{"formula": "LiMo3P3O16 (P-1, 46 atoms per cell, diffraction)", "source": "measured", "volume of the unit cell [Å³]": 588.7}
{"formula": "Ni3C (rhombohedral, R-3c, Z = 6, hexagonal axes)", "source": "measured", "volume of the unit cell [Å³]": 231.9}
{"formula": "AlN (hcp, P63mc, 4 atoms per cell)", "source": "measured", "volume of the unit cell [Å³]": 41.67}
{"formula": "Tm5(SiSb)2 (Cmce, Z = 4)", "source": "measured", "volume of the unit cell [Å³]": 882.9}
{"formula": "UP2H2CO7 (Pbca, Z = 8, 193 K, diffraction)", "source": "measured", "volume of the unit cell [Å³]": 1356}
{"formula": "LiCoHSO5 (P21/c, 36 atoms per cell, diffraction)", "source": "measured", "volume of the unit cell [Å³]": 358.6}
{"formula": "CaTe (rocksalt, Fm-3m, 8 atoms per cell)", "source": "measured", "volume of the unit cell [Å³]": 255.4}
{"formula": "CoO (NaCl type, Fm-3m, 8 atoms per cell, 298 K)", "source": "measured", "volume of the unit cell [Å³]": 77.53}
{"formula": "GaAgS2 (I-42d, 16 atoms per cell, diffraction)", "source": "measured", "volume of the unit cell [Å³]": 340.9}
{"formula": "YMoB4 (Pbam, 24 atoms per cell, X-ray diffraction)", "source": "measured", "volume of the unit cell [Å³]": 254.9}
{"formula": "Cs2V5O13 (tetragonal, I4mm, 40 atoms per cell, X-ray diffraction)", "source": "measured", "volume of the unit cell [Å³]": 707.3}
{"formula": "AuZn (B2 (CsCl type), Pm-3m, 2 atoms per cell)", "source": "measured", "volume of the unit cell [Å³]": 31.14}
{"formula": "Ni4W (tetragonal b.c., ordered, I4/m, 10 atoms per cell, X-ray diffraction)", "source": "measured", "volume of the unit cell [Å³]": 116.7}
{"formula": "YB4Ru4 (I41/acd, 72 atoms per cell, diffraction)", "source": "measured", "volume of the unit cell [Å³]": 832.1}
{"formula": "Ba2Re6S11 (R-3c, hexagonal axes, 114 atoms per cell, diffraction)", "source": "measured", "volume of the unit cell [Å³]": 2330}
{"formula": "ZnIn2S4 (R3m, hexagonal axes, 21 atoms per cell, diffraction)", "source": "measured", "volume of the unit cell [Å³]": 475.7}
{"formula": "BiTeIO3 (P4/nmm, Z = 4, 293 K, diffraction)", "source": "measured", "volume of the unit cell [Å³]": 472.3}
{"formula": "GdSr2RuCu2O8 (tetragonal Gd-1212, P4/mmm, Z = 1, powder, X-ray diffraction)", "source": "measured", "volume of the unit cell [Å³]": 170.6}
{"formula": "SrFe2As2 (orthorhombic low-temperature phase, Fmmm, 20 atoms per cell, 60 K, X-ray powder diffraction)", "source": "measured", "volume of the unit cell [Å³]": 377.6}
{"formula": "CeCuSO (P4/nmm, 8 atoms per cell, diffraction)", "source": "measured", "volume of the unit cell [Å³]": 128.5}
{"formula": "CeSb (NaCl type (B1), Fm-3m, Z = 4)", "source": "measured", "volume of the unit cell [Å³]": 262.1}
{"formula": "Gd2Br3N (P-1, Z = 4, diffraction)", "source": "measured", "volume of the unit cell [Å³]": 634.4}
{"formula": "NbCu3S4 (P-43m, Z = 1, X-ray diffraction)", "source": "measured", "volume of the unit cell [Å³]": 166.4}
{"formula": "CaF2 (Fm-3m, 12 atoms per cell)", "source": "measured", "volume of the unit cell [Å³]": 163.1}
{"formula": "La2TeO2 (I4/mmm, Z = 2, powder X-ray diffraction)", "source": "measured", "volume of the unit cell [Å³]": 222}
{"formula": "As2O3 (P21/c, 20 atoms per cell, diffraction)", "source": "measured", "volume of the unit cell [Å³]": 331.3}
{"formula": "HgSe (zincblende, F-43m, Z = 4)", "source": "measured", "volume of the unit cell [Å³]": 224.8}
{"formula": "CaFeF5 (P21/c, Z = 4, diffraction)", "source": "measured", "volume of the unit cell [Å³]": 395.1}
{"formula": "ZrSiO4 (I41/a, 24 atoms per cell, diffraction)", "source": "measured", "volume of the unit cell [Å³]": 242.2}
{"formula": "CoRuFeSi (F-43m, 16 atoms per cell, powder X-ray diffraction)", "source": "measured", "volume of the unit cell [Å³]": 192.1}
{"formula": "AgHC2O2 (P21/c, Z = 8, 293 K, diffraction)", "source": "measured", "volume of the unit cell [Å³]": 540.3}
{"formula": "ZrCuSiP (P4/nmm, 8 atoms per cell)", "source": "measured", "volume of the unit cell [Å³]": 120.2}